DFT results

When trirutile-type lithium hexafluoromolybdate(IV) is calculated with harmonic phonons (r2SCAN+U, with PBEsol+U's Born charges), the r2SCAN+U frequency of the lowest zone-center optical mode (imaginary reported as negative) is -872 1/cm, the r2SCAN+U maximum zone-center phonon frequency without the nonanalytic correction is 640 1/cm, the wavenumber of the softest cell-doubling mode from r²SCAN+U (negative when imaginary) is -867 1/cm, the wavenumber of the largest imaginary mode at the r²SCAN+U level (written as negative, 0 if absent) is -872 1/cm and the phonon ω$_{max}$ (r2SCAN+U) is 652 1/cm.
When Li3MnO2F2 (Cmmm) is calculated with r2SCAN+U, the maximum local moment m$_{max}$ is 3.31 μ_B, the saturation magnetisation μ_0M_s is 0.00 T and the min(E$_{non}$-FM) − E$_{FM}$ is -48 meV per magnetic atom.
When ordered BaHf$_{0.5}$Zr$_{0.5}$O$_{3}$ (Fm$\bar{3}$m) is calculated with DFT (r2SCAN), the magnetic moment per atom is 0.00 μ_B/atom.
We ran r2SCAN+rVV10 on ordered Hg$_{0.75}$Cd$_{0.25}$Te (P$\bar{4}$3m) and found that its cell volume per atom is 34.7 Å³ per atom.
We ran DFT (r2SCAN) on barium zinc oxysulfide (BaZnOS) (Cmcm) and found that its electronic dielectric constant is 4.79.
We ran DFT (LDA) on the tantalum ruthenium nitride TaRuN (P4/nmm) and found that its ΔE$_{f}$ is -0.83 eV/atom.
When TlGa(BO$_{3}$)$_{2}$ (R$\bar{3}$) is calculated with DFT (r2SCAN), the magnetic moment per atom is 0.00 μ_B/atom.
We ran DFT (PBE) on delta-titanium hydride (Fm$\bar{3}$m) (under biaxial strain of +2% in the (001) plane) (remark: doubtful) and found that its mean Fermi velocity ⟨v$_{F}$⟩ is 2.113 10⁵ m/s.
When ordered In$_{0.5}$Al$_{0.5}$Sb$_{0.5}$As$_{0.5}$ (P3m1) ((1,1) superlattice) is calculated with PBEsol+D3(BJ), the calculated bandgap is 0.00 eV.
When TiMoN2 (P-6m2) is calculated with PET-OMat-S (machine-learned potential), the bulk modulus B$_{0}$ is 313 GPa.
We ran the Bethe-Salpeter equation (on r2SCAN's bands) on Rb2InBrCl2 (P4/nmm) and found that its lowest singlet exciton binding energy from the Bethe–Salpeter equation is 0.445 eV and its energy of the first non-dark singlet exciton relative to the lowest singlet is 0.000 meV.
When CsGe2Br5 (P21/m) is calculated with HSE06+D3, the cell volume per atom is 33.0 Å³ per atom.
We ran DFT (PBEsol) on the lithium copper silicide LiCu$_{2}$Si (Fm$\bar{3}$m) and found that its electron-phonon resistivity at 300 K is 5.2 μΩ cm.
When rutile titanium dioxide is calculated with a calculation of effective masses (r2SCAN on HSE06's structure, without spin-orbit coupling), the average hole effective mass is 2.16 mₑ, the electron effective mass for density of states calculations is 2.508 mₑ, the electron effective mass in the lightest direction is 0.95 mₑ, the maximum directional electron effective mass is 1.14 mₑ, the CB to CB+1 separation ΔE at the CBM k-point is 0.35 eV and the density of states effective mass of holes m$_{dh}$ is 2.405 mₑ. In the lab, TiO2 (anatase, I41/amd) shows a hole mass of 0.8 m_e and an electron mass of 1 m_e (single crystal).
When a free-standing 2D crystal of B$_{4}$N$_{3}$P (R$\bar{3}$m) (3 layers thick) is calculated with PET-MAD-S 1.6+D3(BJ) (machine-learned potential), the cleaving energy is 0.28 J m⁻².
We ran DFT (r2SCAN) on yttrium oxybromide (YOBr) (Pmmn) and found that its calculated min. direct gap is 5.06 eV.
When SrTa2O6 (Pnma) is calculated with DFT (r2SCAN), the low-frequency dielectric constant is 46.5. As measured, SrTa2O6 (phase not stated) has a static permittivity of 110.
When antimony pentachloride (SbCl$_{5}$) (P6$_{3}$/mmc) is calculated with optB86b-vdW, the cell volume per atom is 31.1 Å³ per atom. When SbCl5 (P63/mmc) is measured, the volume is 31.50 Å³/atom (diffraction).
When rock-salt CaS (Fm-3m) (+2.4% biaxial strain in the (001) plane, other dimensions held) is calculated with DFT (PBEsol), the calculated E$_{g}$ (direct) is 3.045 eV. In the lab, unstrained CaS (NaCl structure, Fm-3m) shows a smallest direct gap of 5.34 eV (2 K, at X).
When BaIn$_{6}$ intermetallic (R$\bar{3}$m) is calculated with DFT (r2SCAN), the ΔE$_{f}$ is -0.34 eV/atom.
When the lithium mercury oxide LiHgO (C2/m) is calculated with r2SCAN with independent particles and HSE06's gap, the variation of the optical absorption onset with polarisation is 0.96 eV.
We ran PBE+D3(BJ) on the tantalum platinum sulfide TaPtS$_{4}$ (P2/m) and found that its ΔE$_{f}$ is -0.68 eV/atom.
We ran vdW-DF-cx on an In dopant on a Sn site in ScSnSe$_{2}$I (I$\bar{4}$m2) (substituted fraction x = 1/5) and found that its calculated widest band gap in the vicinity of the Fermi level is 0.439 eV and its calculated electronic gap between occupied and empty levels is 0.000 eV.
We ran PBE+D3(BJ) on a sheet of MgZnCl4 (C2/m) (2 layers) and found that its cleaving energy is 0.21 J m⁻².
When LaZn$_{2}$ intermetallic (Fd$\bar{3}$m) is calculated with DFT (PBE), the mass density is 6.98 g/cm3, the crystal binding energy relative to isolated atoms is 2.48 eV/atom and the density of states at the Fermi energy is 0.48 per eV per atom.
We ran DFT (PBEsol) on chalcopyrite NaPN$_{2}$ (I$\bar{4}$2d) (under biaxial strain of +4.5% in the (001) plane) and found that its strain energy E$_{s}$ is 27.30 meV per atom and its direction-averaged in-plane stress σ$_{ip}$ (positive for tension) is 8.850 GPa.
We ran PET-OMat-S (machine-learned potential) on cubic Laves phase yttrium dialuminide and found that its cell volume per atom is 20.4 Å³ per atom.
When alpha-Na$_{2}$PtO$_{3}$ (C2/c) is calculated with DFT (r2SCAN), the cell volume per atom is 11.2 Å³ per atom. In the lab, it shows a volume of 11.23 Å³/atom (diffraction).
When La$_{2}$Ir$_{2}$Al intermetallic (C2/c) is calculated with DFT (r2SCAN), the mass density is 10.23 g/cm3, the formation energy ΔE$_{cp}$ relative to the most competing phases is -23 meV per atom, the crystal binding energy relative to isolated atoms is 6.02 eV/atom and the density of states at the Fermi energy is 0.42 per eV per atom.
We ran r2SCAN+rVV10 on the cesium molybdenum sulfide CsMo$_{3}$S$_{3}$ (P6$_{3}$/m) and found that its cell volume per atom is 23.4 Å³ per atom.
We ran PBEsol+DMFT at 600 K, paramagnetic on the sodium nickel aluminum oxide Na$_{2}$NiAlO$_{4}$ (C2/m) (double counting: following, kelvin: 600) and found that its paramagnetic DFT+DMFT gap is 0.0 eV, its largest screened local moment along one axis from paramagnetic DMFT is 1.0 μ_B and its maximum root-mean-square z component of the instantaneous local moment in DMFT is 1.37 μ_B.
We ran Stillinger-Weber (force field) on zinc-blende CdSe (F-43m) (at 3 GPa) and found that its cell volume per atom is 26.3 Å³ per atom. Experiment gives CdSe (P63mc) at ambient pressure a volume of 28.05 Å³/atom (diffraction).